Simulation summary

Task: estimate the r2SCAN+rVV10 result for Ca3Bi2Te6 (R-3m) (at 300 K).
Answer: 50% quantile of the κL-weighted phonon frequency distribution for a 100 nm grain size 42 1/cm and 90% quantile of the κL-weighted phonon frequency distribution for a 100 nm grain size 89 1/cm

Q: What does r²SCAN give for TlZrF5 (P21/c)?
A: The per-atom electron population of the occupied F(2p) states is 5.6 and the occupied F 2p band center relative to the valence band maximum is -2.73 eV.

Task: estimate the BEEF-vdW result for AlZnAsSe (R3m, no. 160) (under biaxial strain of -0.5% in the (0001) plane).
Answer: E_strain 0.545 meV per atom and average of the two in-plane principal stresses (tension taken as positive) -0.665 GPa

Task: estimate the r²SCAN result for Ba3W2O9 (R-3c).
Answer: position of the strongest infrared absorption band 748 1/cm, maximum IR mode intensity 3024 km/mol, total intensity of the IR-active modes 9968 km/mol and highest infrared-active longitudinal optical mode frequency 854 1/cm

Q: What does r²SCAN give for Mo4CuGd2KO16 (C2/c, no. 15)?
A: The average K Bader charge is 0.90 e, the average Gd Bader charge is 2.27 e, the average Cu Bader charge is 0.98 e, the average Mo Bader charge is 2.73 e and the average O Bader charge is -1.08 e.

Task: estimate the r²SCAN result for Mg5IrAg4 (P4/mmm) (remark: metallic, and in good metals electrons carry most of the heat).
Answer: B/G 2.34, speed of sound (longitudinal) 4.21 km s⁻¹, vt 2.20 km s⁻¹, mean acoustic wave velocity 2.46 km s⁻¹, Debye temp. 283 K and κL,min 0.72 W/mK

Q: What does r²SCAN give for V2AlC MAX phase (P63/mmc) (-3% uniaxial strain along [11-20], other dimensions held)?
A: The lowest optical phonon frequency at Γ (imaginary shown as negative) is 114.8 1/cm.

Task: estimate the GGA-PBEsol result for Sc4PdCo3 (R-3m).
Answer: calculated energy band gap 0.00 eV

Q: What does r²SCAN give for kyawthuite (BiSbO4)?
A: The average Bi Bader charge is 2.06 e, the average Sb Bader charge is 3.02 e and the average O Bader charge is -1.27 e.

Q: What does r²SCAN give for Y2ScCu3O6 (C2/m)?
A: The mean atomic volume is 14.4 Å3/atom.

Task: estimate the GGA-PBEsol result for Ga3Zr2 (Cmcm, no. 63).
Answer: mean atomic volume 18.0 Å3/atom
Experiment gives Ga3Zr2 (Fdd2) a volume of 17.85 Å³/atom (diffraction).

Q: What does r²SCAN give for Pd3MgSr2Ge4 (P-4m2, no. 115)?
A: The interband part of Im ε(ω) at a photon energy of 0.5 eV is 68, the interband part of Im ε(ω) at a photon energy of 0.75 eV is 39, the interband part of Im ε(ω) at a photon energy of 1 eV is 24, the interband part of Im ε(ω) at a photon energy of 1.25 eV is 20, the interband part of Im ε(ω) at a photon energy of 1.5 eV is 18 and the interband part of Im ε(ω) at a photon energy of 2 eV is 9.4.

Task: estimate the r²SCAN result for Be17W2 (R-3m, no. 166).
Answer: 450 nm reflectance 44 %, 550 nm reflectance 45 %, 633 nm reflectance 49 % and 650 nm reflectance 49 %

Task: estimate the r²SCAN result for MoPt2Co (Cmcm).
Answer: magnetic moment per atom 0.45 μB/atom

Task: estimate the HSE06 with r2SCAN's spin-orbit shift result for ZrS3 on MoS2.
Answer: calculated band gap Eg of MoS2 2.07 eV and calculated band gap Eg of ZrS3 2.01 eV

Q: What does GGA-PBEsol give for CaTlInBr4 (Cm)?
A: The average high-frequency dielectric constant is 4.382 and the n_avg (long-wavelength limit, mean over directions) is 2.093.

Q: What does r2SCAN+U give for Pu2AgF8 (P-1, no. 2)?
A: The ΔHf is -3.52 eV/atom.

Task: estimate the HSE result for P on O's site in amorphous InGaZnO4 (remark: this method failed its lab check; a learned potential made the glass).
Answer: CTL standard deviation across sites, (0/-1), relative to E_VBM 0.36 eV and CTL standard deviation across sites, (+1/-1), relative to E_VBM 0.30 eV

Q: What does Boltzmann equation in r2SCAN give for AlBN2 (I-42d, no. 122) (temperature: 300, grain: 20)?
A: The average κL at 300 K (BTE, r2SCAN) is 113.20 W/mK, the smallest eigenvalue of the κL tensor at 300 K (r2SCAN-BTE) is 99.38 W/mK, the ratio of κL in the most conductive direction to that in the least conductive at 300 K (Boltzmann transport, r²SCAN) is 1.21, the average relative linewidth ⟨Γ/ω⟩ at 300 K from the r2SCAN phonon Boltzmann equation is 0.20 %, the off-diagonal fraction κOD/κL at 300 K (BTE, r2SCAN) is 0.00 % and the r²SCAN κl,avg at T = 300 K and grain size d = 20 nm is 20.2 W/mK.

Task: estimate the r2SCAN with HSE06 band edges result for Sn vacancy in Mg2SnGeP4 (I-4) (in the growth that favours it most) (remark: further charges may be stable).
Answer: formation energy with the Fermi level at midgap 2.38 eV

Q: What does MACE-MPA-0 (machine-learned potential) give for ScHf2Si2 (P4/mbm)?
A: The lowest optical phonon frequency at Γ (imaginary shown as negative) is 83.02 1/cm.

Q: What does r²SCAN give for ordered Cd0.2Mg0.8S0.8Se0.2 (I-4m2, no. 119) (under biaxial strain of -4.5% in the (110) plane)?
A: The lowest optical phonon frequency at Γ (imaginary shown as negative) is 51.05 1/cm, the average high-frequency dielectric constant is 4.211 and the n_avg (long-wavelength limit, mean over directions) is 2.052.

Task: estimate the r2SCAN+rVV10 shifted to the HSE06 gap result for C5H13ClN2O (P21, no. 4).
Answer: refractive index n for 589 nm light polarised at 18° to the c axis 1.57, refractive index at 589 nm for light polarized along b 1.64 and index of refraction at 15° to the a-axis for a wavelength of 589 nm 1.66

Task: estimate the r²SCAN result for AgGeTeO6 (C2/c, no. 15).
Answer: energy above the convex hull 7 meV per atom, atomization energy per atom 3.98 eV/atom, density 6.23 g/cm³ and formation enthalpy with spin-orbit coupling -1.074 eV/atom

Q: What does r²SCAN give for LaPd4Ag2 (I4/mmm)?
A: The density of states at the Fermi energy is 0.41 per eV per atom.

Task: estimate the GGA-PBEsol result for FeMnGe (P63/mmc, no. 194) (6 GPa).
Answer: density of electronic states g(E) within roughly 0.2 eV on either side of the Fermi level 0.726 states/eV per atom, spin polarisation near the Fermi level 2.80 % and largest atomic spin magnetic moment 2.197 μB

Q: What does r²SCAN give for Al2Rh3V (P4/mmm, no. 123)?
A: The magnetic moment per atom is 0.00 μB/atom.

Task: estimate the r²SCAN result for CrCa2SbO6 (C2/m, no. 12).
Answer: lowest optical phonon frequency at Γ (imaginary shown as negative) 99.35 1/cm

Q: What does DFT-LDA give for AlAu2Sc (Fm-3m, no. 225)?
A: The modulus of elasticity in shear is 24 GPa and the Young's modulus is 68 GPa.

Q: What does r2SCAN+U+rVV10 shifted to the HSE06 gap give for MnCsI2Br (I4cm, no. 108)?
A: The n⊥c (λ = 589 nm) is 2.10 and the nc(589 nm) is 1.96.

Task: estimate the PBEsol with spin–orbit coupling result for half-Heusler BiCuMg.
Answer: ħω_max 29 meV

Q: What does r2SCAN+rVV10 give for 2H-NbSe2 (P63/mmc)?
A: The upper limit of the phonon spectrum is 300 1/cm, the average phonon frequency is 176 1/cm, the first-moment Debye temperature is 338 K, the maximum phonon gap is 0 1/cm, the vibrational energy at 0 K is 32.7 meV per atom and the specific heat at constant volume at 298 K is 0.279 J/(g K).
Experimentally, it has a Debye temperature of 224 K (layered hexagonal, single crystal, calorimetric, specific heat).